## SrSbO2Br (space group P2_1/m)
DFT-HSE06 results
electron band mass: 0.90 m0

## C15H15BrN2O3 (space group P-1)
r2SCAN+rVV10 results
electron band mass: 9.70 m0

## Rb3KO2 (space group P-4m2)
DFT-r2SCAN results
electron band mass: 0.37 m0

## CeCu2NpO2S2 (space group P4mm)
DFT-r2SCAN results
electron band mass: 1.20 m0

## Ag3ZrF7 (space group R3m)
DFT (LDA) results
electron band mass: 0.62 m0

## TlZnGaO4 (space group R3m)
DFT-r2SCAN results
electron band mass: 0.19 m0

## C22H12S4 (space group P-1)
rVV10 results
remark: doubtful: the cell isn't fully relaxed
electron band mass: 2.67 m0

## MnIrO6 (space group C2)
r2SCAN+rVV10 results
electron band mass: 2.80 m0

## Rb2AuAs (space group Cmcm)
DFT (LDA) results
electron band mass: 0.27 m0

## K2NaVF6 (space group R-3m)
r2SCAN+U results
electron band mass: 35.00 m0

## Rb2NaRhBr6 (space group P-3m1)
TASK results
remark: doubtful
electron band mass: 1.45 m0

## Cs3Y3ZrS8 (space group R-3m)
r2SCAN+rVV10 results
electron band mass: 0.66 m0

## 1T-hafnium(IV) sulfide
r2SCAN+rVV10 results
electron band mass: 0.65 m0

## 3R-molybdenum(IV) selenide, +2% uniaxial deformation along [0001]
rev-vdW-DF2 results
electron band mass: 0.60 m0
lab value: MoSe2 (1H monolayer, P63/mmc): electron mass 0.8 m_e (monolayer, temperature dependence of Shubnikov-de Haas oscillation amplitude)

## CsRbHCl (space group R3m)
r2SCAN+rVV10 results
electron band mass: 0.54 m0

## Rb2DyBiSe4 (space group P2/m)
r2SCAN+rVV10 results
electron band mass: 0.37 m0

## CaCuO(AsO4) (space group P2_12_12_1)
DFT-r2SCAN results
electron band mass: 6.60 m0

## K5LiO2Po (space group P4/mmm)
DFT-r2SCAN results
electron band mass: 0.39 m0

## LiLuNiPb (space group F-43m), (001) in-plane biaxial strain of +1.5%, no out-of-plane cell relaxation
DFT-HSE06 results
remark: doubtful
electron band mass: 0.48 m0

## K2LaBiO4 (space group P2/m)
DFT-r2SCAN results
electron band mass: 0.64 m0

## KAu2PSe4 (space group I222)
MGGAC results
electron band mass: 0.86 m0

## NiSc2GeO6 (space group R3)
r2SCAN+U results
electron band mass: 10.00 m0

## Al2InGaTeSe3 (space group Pm)
r2SCAN+D3(BJ) results
remark: doubtful
electron band mass: 0.37 m0

## RbNaMoS4 (space group P2_1/m)
r2SCAN+rVV10 results
electron band mass: 1.10 m0